## ErVO4 [I41/amd]
SCAN results
volume per atom: 13 Å^3/atom
lab value: volume = 13.17 Å³/atom (diffraction)

## Sn7MoO16 [C2]
r2SCANh results
volume per atom: 12 Å^3/atom

## AlIPo [P2_1/c]
r2SCAN+rVV10 results
volume per atom: 37 Å^3/atom

## Br5Cs2MoO [I4mm]
hybrid DFT (HSE06) results
volume per atom: 36 Å^3/atom

## Ni2OS11Ta4 [Cm]
DFT-PBEsol results
volume per atom: 18 Å^3/atom

## PaRu2In [Fm-3m], -0.8% biaxial strain in the (001) plane
PET-MAD-S 1.6 (machine-learned potential) results
volume per atom: 18 Å^3/atom

## AgIn2Sc3 [P4/mmm]
LAK results
volume per atom: 23 Å^3/atom

## LaNiPt2Al4 [R-3m]
DFT (r2SCAN) results
volume per atom: 18 Å^3/atom